DFT results

Within PBE, tetragonal silicon diselenide (P41212, tetragonal) is found to have a theoretical E_gap of 1.45 eV. In experiments on SiSe2 (phase not stated), the band gap is 2.4 eV. Within r2SCAN+rVV10, monoclinic AuBr3Tl (C2/m, monoclinic) is found to have a formation energy of -0.51 eV per atom. Within GLLB-SC, rhombohedral MgSe2Zn (R-3m, rhombohedral) ((0001) biaxial strain, ε_∥ = +2%, ε_⊥ = 0) is found to have a theoretical E_gap of 1.21 eV. Within vdW-DF2, L12 Ir3Zr is found to have a DOS near E_F (about ±0.2 eV) of 0.827 states/eV per atom, an average Fermi velocity of 4.603 10⁵ m/s, a G_VRH of 125.0 GPa, a modulus of elasticity (Hill average) of 315.4 GPa, an elastic stiffness constant C11 of 333.6 GPa and an elastic stiffness constant C12 of 164.2 GPa. Within PBE, cubic Hg4Se3Te (P-43m, cubic) is found to have a V/N of 32.3 Å³/atom. Within HSE06, SnHPO3·H2O (P1) is found to have a theoretical minimum vertical gap between the valence and conduction bands of 5.53 eV. α-magnesium antimonide (biaxial ε_∥ = -3%, (0001) plane) was studied in PBEsol, where its lowest optical phonon frequency at Γ (imaginary shown as negative) equals 81.04 1/cm. trigonal Al2Ru3Ti (P-3m1, trigonal) was studied in PET-OMAD-S (machine-learned potential), where its bulk modulus K equals 202 GPa. Within r2SCAN+rVV10, Na2Si(BO3)2 (R-3) is found to have a bulk modulus K of 129 GPa. Within PBE, cubic potassium hydride (Fm-3m, cubic) is found to have a maximum phonon frequency at Γ (simulation cell) of 642.2 1/cm, a polycrystalline Poisson's ratio ν (Hill average) of 0.195, a longitudinal sound velocity v_l (polycrystalline) of 4.406 km/s, a transverse acoustic velocity v_T in polycrystalline form of 2.712 km/s and a θ_D from elastic constants of 312.8 K. rhombohedral H2In3Ti9 (R3m, rhombohedral) was studied in r2SCAN, where its formation energy equals -0.27 eV per atom. orthorhombic CrF5K (Immm, orthorhombic) was studied in r2SCAN+U, where its largest atomic magnetic moment equals 1.60 Bohr magnetons, its μ_0M_s equals 0.00 T and its energy by which FM order is favored over the best competing order equals -7.8 meV per magnetic atom. A sheet of BiSbSe3 was studied in r2SCAN+D4 (remark: doubtful), where its ionization potential equals 5.91 eV. B2 cesium chloride was studied in LDA, where its bulk modulus K equals 25 GPa. As measured, it has a bulk modulus of 18.2 GPa (295 K, average of room-temperature measurements in Landolt-Börnstein). Within PBEsol, tetragonal ClFK2 (P4/mmm, tetragonal) is found to have a lowest optical phonon frequency at Γ (imaginary shown as negative) of -78.49 1/cm. rhombohedral InNaSe2 (R-3m, rhombohedral) (same cell size and shape as NaInS2) was studied in TASK, where its m_e* equals 0.37 mₑ.